DFT results

HfIr4Al3 (space group P4/mmm); r²SCAN; convex hull distance ΔE_hull 27 meV/atom; cohesive energy per atom 6.73 eV atom⁻¹; electronic DOS g(E_F) 0.26 per eV per atom; bare Sommerfeld coefficient 4.80 mJ/(mol K²); ρ 14.71 g/cm³; ΔH_f (incl. SOC) -1.009 eV atom⁻¹
La6PtAu5 (space group Immm); r²SCAN; convex hull distance ΔE_hull 75 meV/atom; cohesive energy per atom 4.75 eV atom⁻¹; electronic DOS g(E_F) 0.79 per eV per atom; bare Sommerfeld coefficient 22.3 mJ/(mol K²); ρ 10.56 g/cm³; ΔH_f (incl. SOC) -0.896 eV atom⁻¹
BaGeO3 (space group P212121); r²SCAN; S_vib at 50 K 15.5 J/(mol K); S_vib at 100 K 43.0 J/(mol K); S_vib at 200 K 89.5 J/(mol K); S_vib at 298 K 125.5 J/(mol K); S_vib at 600 K 200.5 J/(mol K); S_vib at 1000 K 261.5 J/(mol K)
TaRh (space group P4/mmm); r²SCAN; convex hull distance ΔE_hull 23 meV/atom; cohesive energy per atom 7.20 eV atom⁻¹; electronic DOS g(E_F) 0.71 per eV per atom; bare Sommerfeld coefficient 3.32 mJ/(mol K²); ρ 15.1 g/cm³; ΔH_f (incl. SOC) -0.504 eV atom⁻¹
rock-salt lead telluride (PbTe) (space group Fm-3m); r2SCAN+rVV10; heat capacity C_v at 50 K 36.0 J/(mol K); heat capacity C_v at 100 K 45.6 J/(mol K); heat capacity C_v at 200 K 48.8 J/(mol K); heat capacity C_v at 298 K 49.4 J/(mol K); heat capacity C_v at 600 K 49.8 J/(mol K); heat capacity C_v at 1000 K 49.8 J/(mol K); vs observed: heat capacity 50.5 J/(mol K) (298 K)
HfRhCoGa (space group F-43m); PBEsol+DMFT; Sommerfeld coefficient 20.456 mJ/(mol K²)
La4C2F5 (space group Immm); r²SCAN; convex hull distance ΔE_hull 73 meV/atom; cohesive energy per atom 6.01 eV atom⁻¹; electronic DOS g(E_F) 0.21 per eV per atom; bare Sommerfeld coefficient 5.4 mJ/(mol K²); ρ 5.47 g/cm³
LiMn3Br8 (space group R-3m); r2SCAN+U+rVV10; convex hull distance ΔE_hull 23 meV/atom; electronic DOS g(E_F) 0.73 per eV per atom; bare Sommerfeld coefficient 20.8 mJ/(mol K²); ρ 4.35 g/cm³
Ti5Nb5Si6 (space group Amm2); r²SCAN; convex hull distance ΔE_hull 70 meV/atom; cohesive energy per atom 5.96 eV atom⁻¹; electronic DOS g(E_F) 0.71 per eV per atom; bare Sommerfeld coefficient 26.7 mJ/(mol K²); ρ 5.82 g/cm³
LaCuAl (space group P-62m); r²SCAN; convex hull distance ΔE_hull 0.0 meV/atom; cohesive energy per atom 4.19 eV atom⁻¹; electronic DOS g(E_F) 0.51 per eV per atom; bare Sommerfeld coefficient 3.57 mJ/(mol K²); ρ 5.94 g/cm³
RuB2 (space group Pmmn), +0.5% biaxial strain in the (100) plane; PBEsol+DMFT; Sommerfeld coefficient 1.452 mJ/(mol K²); vs observed: RuB2 (Pmmn): Sommerfeld coefficient 1.65 mJ/(mol K²) (from 0.085 to 3 K, from the heat capacity, on a polycrystal)
CoNi3 (space group R-3m), +1.6% biaxial strain in the (0001) plane; PBEsol+DMFT; Sommerfeld coefficient 76.48 mJ/(mol K²)
RbCa(CO3)F (space group P-62m); r²SCAN; S_vib at 50 K 23.1 J/(mol K); S_vib at 100 K 64.4 J/(mol K); S_vib at 200 K 130.9 J/(mol K); S_vib at 298 K 178.5 J/(mol K); S_vib at 600 K 276.5 J/(mol K); S_vib at 1000 K 357.7 J/(mol K)
Hf5MoSi4 (space group P4/m); r²SCAN; convex hull distance ΔE_hull 7 meV/atom; cohesive energy per atom 6.43 eV atom⁻¹; electronic DOS g(E_F) 0.37 per eV per atom; bare Sommerfeld coefficient 8.8 mJ/(mol K²); ρ 10.6 g/cm³; ΔH_f (incl. SOC) -0.824 eV atom⁻¹
Li3MnU2Se6 (space group C2/m); r²SCAN; convex hull distance ΔE_hull 12 meV/atom; cohesive energy per atom 4.28 eV atom⁻¹; electronic DOS g(E_F) 0.20 per eV per atom; bare Sommerfeld coefficient 5.6 mJ/(mol K²); ρ 6.19 g/cm³; ΔH_f (incl. SOC) -1.435 eV atom⁻¹
Sn0.51Zn0.22W0.2Ga0.07O1.945 glass; r2SCAN+rVV10 (remark: a learned potential made the glass); S_vib(300 K) 2.48 k_B per atom; ZPE 69.2 meV/atom
VPd2 (space group C2/m); PBEsol+DMFT; Sommerfeld coefficient 8.634 mJ/(mol K²)
Au4GaSn2Sb (space group P2/m); r²SCAN; convex hull distance ΔE_hull 66 meV/atom; cohesive energy per atom 3.27 eV atom⁻¹; electronic DOS g(E_F) 0.44 per eV per atom; bare Sommerfeld coefficient 8.32 mJ/(mol K²); ρ 11.43 g/cm³; ΔH_f (incl. SOC) -0.067 eV atom⁻¹
V2Si (space group Pnma); r²SCAN; convex hull distance ΔE_hull 98 meV/atom; cohesive energy per atom 5.16 eV atom⁻¹; electronic DOS g(E_F) 0.51 per eV per atom; bare Sommerfeld coefficient 3.60 mJ/(mol K²); ρ 5.58 g/cm³; vs observed: V2Si (phase not stated): density 5.48 g/cm³ (288 to 298 K)
GeSi7 (space group P-43m); r²SCAN; volume V at T = 300 K 20.56 Å3/atom; crystal density (300 K) 2.72 g/cm³; B_static 94 GPa; bulk modulus B at 0 K 92 GPa; bulk modulus B at 300 K 92 GPa; isobaric heat capacity at 300 K 161.6 J/(mol K)
Mg3IrAl3Si2 (space group P-62m); r²SCAN; convex hull distance ΔE_hull 60 meV/atom; cohesive energy per atom 3.97 eV atom⁻¹; electronic DOS g(E_F) 0.43 per eV per atom; bare Sommerfeld coefficient 9.00 mJ/(mol K²); ρ 4.36 g/cm³; ΔH_f (incl. SOC) -0.366 eV atom⁻¹
Ca4DyO(BO3)3 (space group Cm); r²SCAN; S_vib at 50 K 23 J/(mol K); S_vib at 100 K 81 J/(mol K); S_vib at 200 K 214 J/(mol K); S_vib at 298 K 324 J/(mol K); S_vib at 600 K 572 J/(mol K); S_vib at 1000 K 781 J/(mol K)
C54 TiSi2 (space group Fddd), +2.4% uniaxial strain along [001], other dimensions held; PBEsol+DMFT; Sommerfeld coefficient 3.048 mJ/(mol K²); vs observed: unstrained TiSi2 (face-centred orthorhombic, Fddd): Sommerfeld coefficient 3.36 mJ/(mol K²) (single crystal, low-temperature heat capacity)
YAgZn2 (space group Cmcm); r²SCAN; convex hull distance ΔE_hull 47 meV/atom; cohesive energy per atom 2.81 eV atom⁻¹; electronic DOS g(E_F) 0.66 per eV per atom; bare Sommerfeld coefficient 6.20 mJ/(mol K²); ρ 7.17 g/cm³